When InAl₂N₃ (space group P3m1) is calculated with HSE, the calculated E_g (direct) is 2.341 eV.
When ThP2O7 (space group P212121) is calculated with r2SCAN, of the electrons alone, at long wavelengths, the optical refractive index is 1.590 and the birefringence δ is 0.007.
We ran r2SCAN+rVV10 on Nb₄C₃N (space group Pm3̄m) (remark: doubtful) and found that its near-Fermi-level density of states (DOS, window half-width ≈ 0.2 eV) is 0.355 states/eV per atom.
We ran r2SCAN+rVV10 on NaLi2GaP2 (space group Pmc21) and found that its theoretical density is 2.80 g/cm³, its decomposition energy (negative if stable) is 68 meV atom⁻¹ and its cohesive energy is 3.05 eV atom⁻¹.
When 2H-CuAlO₂ (space group P6₃/mmc) is calculated with GGA-PBEsol, the lowest q = 0 optical phonon frequency ν_opt (minus sign if imaginary) is 72.56 cm⁻¹, the average lattice thermal conductivity at 300 K is 60.88 W/m·K, the lattice thermal conductivity perpendicular to the c axis at 300 K is 53.36 W/m·K, the lattice thermal conductivity parallel to c (300 K) is 75.91 W/m·K and the average κ_L at 300 K (isotopically pure) is 61.73 W/m·K. Experiment gives CuAlO2 (delafossite, R-3m) a thermal conductivity of 3.5 W/(m K) (298 K) and a thermal conductivity of 3.5 W/(m K) (298 K, bulk material).
When Mg₂HgIn₂Pb (space group Pm) is calculated with GGA-PBEsol, the mean atomic volume is 24 Å³/atom.
When TiAgAl₂ (space group P6̄m2) is calculated with r²SCAN (remark: without LO-TO splitting), the highest-frequency Γ mode without LO–TO splitting is 334 cm⁻¹.
When PbCu₂Sn₃S₈ (space group R3̄m) is calculated with r²SCAN, the E_form is -0.5 eV atom⁻¹.
We ran r2SCAN+U on NbMoO4 (space group I41md) and found that its net magnetization is 0.0 μB/atom.
We ran r²SCAN on inverse spinel Mg2SnO4 (space group Imma) and found that its G is 75 GPa and its E is 192 GPa.
When CaAl₂Ge₂ (space group P3̄m1) is calculated with PBE+D3(BJ), the near-Fermi-level density of states (DOS, window half-width ≈ 0.2 eV) is 0.116 states/eV per atom.
When Zr2B2S (space group P63/mmc) is calculated with r2SCAN+rVV10, the mean atomic volume is 13 Å³/atom.
We ran LDA on an atomically thin sheet of TiOBr (space group Pmmn) (2L) (remark: doubtful) and found that its cleaving energy is 0.2 J/m^2.
We ran r²SCAN on orthorhombic MoGe₂ and found that its E_form is -0.1 eV atom⁻¹.
When tetragonal Ruddlesden-Popper Sr₃Hf₂O₇ is calculated with r²SCAN, the theoretical density is 6.89 g/cm³, the decomposition energy (negative if stable) is 27 meV atom⁻¹ and the cohesive energy is 6.68 eV atom⁻¹.
When alpha-LiAlO₂ is calculated with PET-OMat-S (machine-learned potential), the lowest q = 0 optical phonon frequency ν_opt (minus sign if imaginary) is 226.8 cm⁻¹, the average lattice thermal conductivity at 300 K is 18.41 W/m·K, the lattice thermal conductivity perpendicular to the c axis at 300 K is 23.03 W/m·K, the lattice thermal conductivity parallel to c (300 K) is 9.186 W/m·K and the average κ_L at 300 K (isotopically pure) is 18.88 W/m·K. Experimentally, LiAlO2 (P41212) has a thermal conductivity of 13.5 W/(m K) (300 K, experimental value quoted from Ortiz et al.).
We ran an optimally tuned hybrid (PBE-based) on CaB₂O₄(II) and found that its calculated lowest direct band gap minus fundamental band gap from the optimally tuned hybrid is 0.00 eV, its SR exact-exchange weight from optimal tuning is 35.9 % and its spatial spread of the Wannier orbital on which the hybrid functional is tuned is 0.85 Å².
When Th4Ir5Pd3 (space group Pmmm) is calculated with r²SCAN, the mean atomic volume is 20 Å³/atom.
When Ir₂Ga₂Ge (space group Pbcn) is calculated with r2SCAN+rVV10, the theoretical density is 12.95 g/cm³, the decomposition energy (negative if stable) is 4 meV atom⁻¹, the cohesive energy is 5.52 eV atom⁻¹ and the N(E_F) is 0.04 per eV per atom.
When RbLi₃S₂ (space group C2/m) (gap: G0W0) is calculated with the Bethe-Salpeter equation (on r2SCAN's bands), the exciton singlet–triplet splitting is 134.3 meV.
We ran GGA-PBE on CoCr2O7 (space group C2) and found that its net magnetization is 0.0 μB/atom.
We ran r²SCAN on Li₃Mn₂CAs₂ (space group C2/m) and found that its highest magnetic moment on any atom is 4.01 Bohr magnetons, its magnetization is 0.00 T and its energy of the lowest non-ferromagnetic order relative to the ferromagnetic state is -445 meV per magnetic atom.
We ran MACE-MPA-0 (machine-learned potential) on InP ((111) plane strained biaxially by +1.5%) and found that its strain energy is 4.857 meV atom⁻¹ and its average in-plane stress (σ_xx + σ_yy)/2 (tensile > 0) is 1.907 GPa.
We ran rev-vdW-DF2 on a sheet of BN (space group Fmm2) (1 layer) and found that its cleaving energy is 0.3 J/m^2.
We ran GGA-PBE on MgIn₃ (space group I4/mmm) and found that its G is 8 GPa and its E is 23 GPa.
We ran optB86b-vdW on Ag₂CO₃ (space group C2/c) and found that its theoretical density is 5.94 g/cm³ and its decomposition energy (negative if stable) is 26 meV atom⁻¹. When Ag2CO3 (P21/m) is measured, the density is 6077 kg/m³ (298 K).
We ran r2SCAN on WS₂ (dopant: Nb, doping density: 10^19.8/cm³, growth: 1100 °C at anion share 0.65) and found that its log₁₀(p/cm⁻³) is 19.80, its acceptor energy level is 0.110 eV, its log10 concentration at the solubility limit (at./cm³) is 20.78 and its supersaturation in energy terms is -0.635 eV.
When Li₃Pb (space group Fm3̄m) is calculated with r²SCAN, the frequency of the highest optical mode at q = 0 neglecting LO–TO splitting is 341 cm⁻¹, the frequency of the lowest-lying optical mode is 197 cm⁻¹ and the phonon ω_rms is 249 cm⁻¹.
We ran vdW-DF3-opt2 on Bi2CuO2Br3 (space group Cmcm) and found that its theoretical density is 7.14 g/cm³ and its decomposition energy (negative if stable) is 31 meV atom⁻¹.
We ran r²SCAN on ZrHg₃ (space group Pm3̄m) and found that its lowest plasma energy ħω_p over all polarisations is 4.77 eV, its flat-surface solar absorptance is 42 %, its −Re(ε)/Im(ε) at a wavelength of 633 nm is 0.00 and its reflectivity R(λ = 633 nm) is 57 %.
When RbAcO₂ (space group P6₃/mmc) is calculated with HSE, the net magnetization is 0.0 μB/atom.
We ran LDA on Rb2SrHgF6 (space group P21/c) and found that its calculated bandgap is 3.2 eV.